DFT results

The (001) surface of C12H24MgO2 (P-1) (ending in H over H2C, from the bulk band edges) was studied in DFT-HSE06, where its surface ionization energy equals 4.5 eV.

Within BEEF-vdW, the (11-20) InGa4AsSb4 surface (R3m) (film 6.5 angstroms in thickness) is found to have a surface ionization energy of 4.9 eV.

Within DFT-r2SCAN, ZrTa5Nb6 (Immm) is found to have a resistivity times mean free path along worst axis of 7.25 ×10⁻¹⁶ Ω m².

Within r2SCAN shifted to the HSE06 gap, K3Na(BO3)2 (P-3m1) is found to have a calculated onset above band gap of 0.16 eV, an onset of direct absorption at 10 per μm of 2.10 eV and an efficiency of an ideal solar cell 0.5 μm thick by direct absorption of 17.8 %.

ScZrRhPd (F-43m) was studied in DFT-r2SCAN, where its electrons per atom (filled shells, Pd 4d) equals 9.2 and its band centre from the Fermi level (filled shells, Pd 4d) equals -3.96 eV.

Within r2SCAN+rVV10, RaBrF (P4/nmm) is found to have a mean Bader charge (Ra) of 1.67 e, a mean Bader charge (Br) of -0.80 e and a mean Bader charge (F) of -0.87 e.

Within DFT-r2SCAN, ScCrRu2C (P4/mmm) is found to have a wavelength (dip in reflectance) of 550 nm and a reflectance (dip in reflectance) of 50 %.

HoInTe2 (R-3m) was studied in r2SCAN+rVV10 (remark: 4f levels left out), where its calculated band gap with spin-orbit coupling equals 0.00 eV.

Within DFT-HSE06, a V_B center in Sr7Hf(BO3)6 (R-3) is found to have a transition level above valence band (-1/-3) of 3.35 eV and a transition level below conduction band (-1/-3) of 2.78 eV.

Within r2SCAN + SOC, Cu2CdGeSe2S2 (Fmm2) (remark: The undoped crystal's own electrons and holes change the coefficient by 10 μV/K or more up to 10¹⁸ per cm³ at 600 K and up to 10¹⁹ at 900 K, and the second set's often at heavier doping and lower temperature too. Those values, of which some even have their sign reversed, hang on the gap, and on giving electrons and holes the same relaxation time. r2SCAN usually makes a gap too narrow. HSE06 gives these bands a gap of 1.19 eV) is found to have a undoped conductivity over relaxation time (300 K) of 0.00018 ×10¹⁸ per Ω m s, a undoped conductivity over relaxation time (600 K) of 0.053 ×10¹⁸ per Ω m s and a undoped conductivity over relaxation time (900 K) of 0.43 ×10¹⁸ per Ω m s.

Within DFT-r2SCAN, Ag substituting for Ru (next to 6 Sc and 2 Sn) in Sc2Ru3Sn (P-3m1) (1 in 18) (remark: doubtful) is found to have a substitution energy of 0.4 eV.

Within DFT-r2SCAN, CaPtZn2 (Pnma) is found to have a density of 7.99 g/cm³, an energy above competing phases of 2 meV/atom, a cohesive energy of 3.36 eV/atom and a states at Fermi level of 0.443 per eV per atom.

CeNCl (R-3m) was studied in r2SCAN+rVV10, where its mean Bader charge (Ce) equals 2.10 e, its mean Bader charge (N) equals -1.43 e and its mean Bader charge (Cl) equals -0.67 e.

Within DFT-r2SCAN, La15InSi24O72 (P1) is found to have a volume of 14 Å³/atom.

Li3Nd2SmTe6 (C2/m) was studied in r2SCAN+rVV10 shifted to the HSE06 gap, where its refractive index at long wavelengths equals 2.80, its electronic permittivity equals 7.86, its refractive index at 589 nm equals 3.28, its birefringence at long wavelengths equals 0.118, its birefringence at 589 nm equals 0.229 and its onset of direct absorption at 1 per μm equals 2.56 eV.

Within DFT-r2SCAN, Ni2FeAl (Fm-3m) is found to have a states at the Fermi level of 0.96 per eV per atom.

C9H16ClCuNO8 (P-1) was studied in DFT-HSE06, where its sizes of the largest moments within atomic spheres (Cu) equals 0.77 μB.

Within DFT-HSE06, RbCuPu2S4 (Cmcm) is found to have a calculated least direct gap of 1.52 eV.

Ce5NpN6 (C2/m) was studied in DFT-r2SCAN, where its states at Fermi level with spin-orbit coupling equals 0.81 per eV per atom.

Within r2SCAN+U, K3FeO4 (Pnma) is found to have a Curie temperature of 5.4 K, a mean field temperature of 9.0 K, a Curie Weiss temperature of 9.0 K, a magnon bandwidth of 4.0 meV, a spin wave stiffness of 4.3 meV Å² and an exchange stiffness of 0.04 pJ/m.

Within DFT-r2SCAN, Ba2SrIn (P4/mmm) is found to have a mean Bader charge (Ba) of 0.92 e, a mean Bader charge (Sr) of -0.19 e and a mean Bader charge (In) of -1.66 e.

MgFeO(PO4) (Cc) was studied in r2SCAN+U, where its shear modulus equals 62.8 GPa, its Young's modulus equals 161 GPa, its Poisson ratio equals 0.28, its density equals 3.60 g/cm³, its hydrostatic bulk modulus equals 117 GPa and its universal anisotropy index equals 0.40.

Within r2SCAN and HSE06, Cu3Nb2O8 (P-1) is found to have a static dielectric constant of 11. When it is measured, the static permittivity is 15.1 (polycrystal, 95% dense, Hakki-Coleman microwave resonator).

Within r2SCAN+rVV10, Sb8Te5S7 (Pm) is found to have an electron effective mass of 0.28 m_e.

the (110) MgZnTe2 surface (I-42d) was studied in DFT-r2SCAN, where its surface energy equals 0.3 J/m2.

Within diffusion Monte Carlo on cohesion (with LDA's fixed nodes), MgP4 (P21/c) is found to have a cohesive energy by diffusion Monte Carlo of 3.39 eV per atom.

Within r2SCAN+rVV10, P4132 Ta3Al2C(100) on I-42m Zr3GeO8(001) is found to have a shortest distance across of 1.76 Å and an interface dipole of 0.12 eV.

Within r2SCAN+U, NiNbSbO6 (P42nm) is found to have a shear modulus of 91 GPa and a Young's modulus of 236 GPa.

LaCu11Ga (C2/m) was studied in DFT-r2SCAN, where its volume equals 14 Å³/atom.

GeSb2STe3 (R3m) was studied in r2SCAN+rVV10 (remark: doubtful: the gap is so narrow that the bands may be inverted), where its hole mass (harmonic mean over directions) equals 0.113 m_e.

PbHfGeO5 (C2/c) was studied in r2SCAN shifted to the HSE06 gap, where its refractive index at 589 nm (at 8° from a) equals 2.05, its refractive index at 589 nm (nearly perpendicular to the ab plane) equals 2.07 and its refractive index at 589 nm (along b) equals 2.10.

Within DFT-HSE06, beta-MgMoO4 (C2/m) (-2.25% biaxial strain in the (001) plane) is found to have a calculated band gap of 5.3 eV. As measured, MgMoO4 (C2/m) has an optical gap of 4.97 eV (the energy at which the edge's Urbach tails converge, from 100 to 500 K, by optical absorption, on a single crystal).